DFT results

Crystal, Space group, Case, Theory, Remark, Result, expt.
Nb6WRh, Pm-3, -, r2SCAN, -, distance to the convex hull 42 meV per atom; cohesive energy 6.64 eV per atom; density of states at the Fermi level 0.83 per eV per atom; bare Sommerfeld coefficient 15.60 mJ/(mol K²); density ρ 10.07 g cm⁻³; E_form (SOC) -0.136 eV per atom, -
Os11IrSi12, P3, -, "r²SCAN, harmonic", -, "edge wavenumber ratio ν_high/ν_low for the first gap in the r2SCAN lattice vibration spectrum (1 in the absence of a gap) 1.27; zero-point energy EZP from r2SCAN phonons 46.2 meV per atom; S_vib(298 K, r2SCAN) 643 J/(mol K)", -
MoW3Cr2Pd2N2, Fmmm, -, PBEsol+DMFT, -, Sommerfeld coefficient γ 31.71 mJ/(mol K²), -
TiNbMoZn, P4mm, "(110) slab, film 4.6 angstroms in thickness", PBEsol+DMFT, -, Sommerfeld coefficient γ 9.708 mJ/(mol K²), -
Pd2PtGa2, Cmc2_1, -, r2SCAN, -, distance to the convex hull 55 meV per atom; cohesive energy 4.53 eV per atom; density of states at the Fermi level 0.32 per eV per atom; bare Sommerfeld coefficient 3.70 mJ/(mol K²); density ρ 12.06 g cm⁻³; E_form (SOC) -0.599 eV per atom, -
LaMgZn, Pmma, -, r2SCAN, -, distance to the convex hull 69 meV per atom; cohesive energy 2.59 eV per atom; density of states at the Fermi level 0.72 per eV per atom; bare Sommerfeld coefficient 5.07 mJ/(mol K²); density ρ 4.98 g cm⁻³, -
amorphous Ge36Te39S25, -, -, r²SCAN+rVV10, a learned potential made the glass, vibrational contribution to the entropy at 300 K 4.85 k_B per atom; phonon zero-point energy 28.6 meV per atom, -
B20 MnGe, -, "(111) biaxial strain, ε = -1%", PBEsol+DMFT, -, Sommerfeld coefficient γ 19.032 mJ/(mol K²), unstrained MnGe (P213): Sommerfeld coefficient = 16 mJ/(mol K²)
In2CrBr4, I4/mmm, -, r²SCAN+U+rVV10, -, distance to the convex hull 62 meV per atom; density of states at the Fermi level 0.11 per eV per atom; bare Sommerfeld coefficient 1.75 mJ/(mol K²); density ρ 4.59 g cm⁻³, -
BaCoGe, P4/nmm, -, r²SCAN+rVV10, -, distance to the convex hull 137 meV per atom; cohesive energy 4.12 eV per atom; density of states at the Fermi level 0.49 per eV per atom; bare Sommerfeld coefficient 3.45 mJ/(mol K²); density ρ 5.36 g cm⁻³, -
VW2GeSi5, Fmm2, -, PBEsol+DMFT, -, Sommerfeld coefficient γ 8.064 mJ/(mol K²), -
V4WC4O, R-3m, -, PBEsol+DMFT, -, Sommerfeld coefficient γ 19.92 mJ/(mol K²), -
Ca3Ag3Sn, C2/m, -, r2SCAN, -, distance to the convex hull 97 meV per atom; cohesive energy 2.95 eV per atom; density of states at the Fermi level 0.47 per eV per atom; bare Sommerfeld coefficient 7.84 mJ/(mol K²); density ρ 5.03 g cm⁻³; E_form (SOC) -0.366 eV per atom, -
TaMoN2, P-6m2, -, PBEsol+DMFT, -, Sommerfeld coefficient γ 3.824 mJ/(mol K²), -
wurtzite AlP, P6_3mc, -, PET-OMAD-S (machine-learned potential), -, directionally averaged linear coefficient of thermal expansion (CTE) at 300 K 2.119 ppm/K; Grüneisen γ(300 K) 0.311; Cp at 300 K 41.50 J/(mol K); entropy at 298.15 K 44.02 J/(mol K), "AlP (F-43m): standard entropy = 11.3 cal/(mol K) (298 K); AlP (zinc blende, F-43m): linear thermal expansion coefficient = 4.5 10⁻⁶/K; AlP (zincblende, F-43m): heat capacity = 42 J/(mol K) (298.15 K)"
Ca2Ni3As, R-3m, in the Ca2Rh3As lattice, PBEsol+DMFT, -, Sommerfeld coefficient γ 11.874 mJ/(mol K²), -